ZrHf₄N₄ in No. 87 by DFT-PBEsol (remark: without LO-TO splitting) => top zone-centre optical mode 555 1/cm
Ba2ZrSe4 in I4/mmm by r²SCAN+rVV10 (remark: has imaginary modes; without LO-TO splitting) => top zone-centre optical mode 248 1/cm
Na2PdS2 in Immm by DFT-r2SCAN (remark: without LO-TO splitting) => top zone-centre optical mode 328 1/cm
Hf2TiPd4Bi4 in Pm by PET-OMAD-S (machine-learned potential) (remark: without LO-TO splitting) => top zone-centre optical mode 207 1/cm
SrCaZnAsP in Cmc21 by DFT-r2SCAN (remark: without LO-TO splitting) => top zone-centre optical mode 279 1/cm
CrTa₅ in No. 12, +2% strain along [001], no Poisson relaxation by PET-OMat-S (machine-learned potential) (remark: without LO-TO splitting) => top zone-centre optical mode 207 1/cm
MnAg₂F₈ in No. 12 by r²SCAN+U (remark: has imaginary modes; without LO-TO splitting) => top zone-centre optical mode 587 1/cm
wurtzite zinc telluride, under biaxial strain of +1% in the (11-20) plane by PBEsol+D3(BJ) (remark: without LO-TO splitting) => top zone-centre optical mode 199 1/cm [measured: unstrained ZnTe (zinc blende, F-43m): highest zone-centre phonon = 177 cm⁻¹ (single crystal, 300 K, off-resonance Raman)]
spinel Al₅CuS₈ by DFT-r2SCAN (remark: without LO-TO splitting) => top zone-centre optical mode 459 1/cm
T-yttrium tantalate in No. 88 by DFT-r2SCAN (remark: without LO-TO splitting) => top zone-centre optical mode 818 1/cm [measured: YTaO4 (C2/c): highest zone-centre phonon = 825 cm⁻¹ (powder, Raman at room temperature)]
BiGa₂AsO₈ in No. 65, fixed Ga₂BiSbO₈ cell by DFT-r2SCAN (remark: doubtful: differences from other cells or methods may come from unequal k-meshes, smearings or other settings; without LO-TO splitting) => top zone-centre optical mode 698 1/cm
Ga₄As₂PSb in No. 82 by PET-OMAD-S+D3(BJ) (machine-learned potential) (remark: without LO-TO splitting) => top zone-centre optical mode 349 1/cm
Rh₃CaSi₂ in No. 191 by DFT (LDA) (remark: without LO-TO splitting) => top zone-centre optical mode 434 1/cm
Al5N2As2Sb in Cm by PET-MAD-S 1.6 (machine-learned potential) (remark: without LO-TO splitting) => top zone-centre optical mode 661 1/cm